r²SCAN run on Sc5ZrPd6 (Immm) finished: energy above the convex hull = 20 meV atom⁻¹, cohesive energy (E_coh) = 5.05 eV atom⁻¹, DOS at the Fermi level = 0.73 per eV per atom, bare Sommerfeld coefficient = 20.6 mJ/(mol K²), ρ = 7.31 g cm⁻³
r²SCAN run on Y2Co2Ge3 (Cmcm) finished: energy above the convex hull = 53 meV atom⁻¹, cohesive energy (E_coh) = 4.81 eV atom⁻¹, DOS at the Fermi level = 0.29 per eV per atom, bare Sommerfeld coefficient = 4.69 mJ/(mol K²), ρ = 6.85 g cm⁻³
r²SCAN run on YRh3 (R-3m) finished: energy above the convex hull = 6 meV atom⁻¹, cohesive energy (E_coh) = 5.70 eV atom⁻¹, DOS at the Fermi level = 0.91 per eV per atom, bare Sommerfeld coefficient = 8.56 mJ/(mol K²), ρ = 9.65 g cm⁻³
r²SCAN run on Ca2Ru3B5 (C2) finished: energy above the convex hull = 0.0 meV atom⁻¹, cohesive energy (E_coh) = 5.87 eV atom⁻¹, DOS at the Fermi level = 0.24 per eV per atom, bare Sommerfeld coefficient = 5.6 mJ/(mol K²), ρ = 5.27 g cm⁻³
r²SCAN run on ScRh4ZnGa2 (P4/mmm) finished: energy above the convex hull = 0.0 meV atom⁻¹, cohesive energy (E_coh) = 4.99 eV atom⁻¹, DOS at the Fermi level = 0.19 per eV per atom, bare Sommerfeld coefficient = 3.52 mJ/(mol K²), ρ = 9.78 g cm⁻³
r²SCAN run on Pd8Ga2Si (C2/m) finished: energy above the convex hull = 36 meV atom⁻¹, cohesive energy (E_coh) = 4.47 eV atom⁻¹, DOS at the Fermi level = 0.32 per eV per atom, bare Sommerfeld coefficient = 8.4 mJ/(mol K²), ρ = 10.32 g cm⁻³
r2SCAN+rVV10 run on PtTe (P42/mmc) finished: energy above the convex hull = 116 meV atom⁻¹, cohesive energy (E_coh) = 4.56 eV atom⁻¹, DOS at the Fermi level = 0.09 per eV per atom, bare Sommerfeld coefficient = 0.44 mJ/(mol K²), ρ = 10.24 g cm⁻³, formation enthalpy with spin-orbit coupling = -0.200 eV atom⁻¹ [experimental value: PtTe (R-3m): Sommerfeld coefficient = 3 mJ/(mol K²) (from 0.63 to 2.3 K, from the heat capacity, on a single crystal)]
r²SCAN run on Y4Ge2SeS (P2/m) finished: energy above the convex hull = 32 meV atom⁻¹, cohesive energy (E_coh) = 5.37 eV atom⁻¹, DOS at the Fermi level = 0.14 per eV per atom, bare Sommerfeld coefficient = 2.72 mJ/(mol K²), ρ = 5.21 g cm⁻³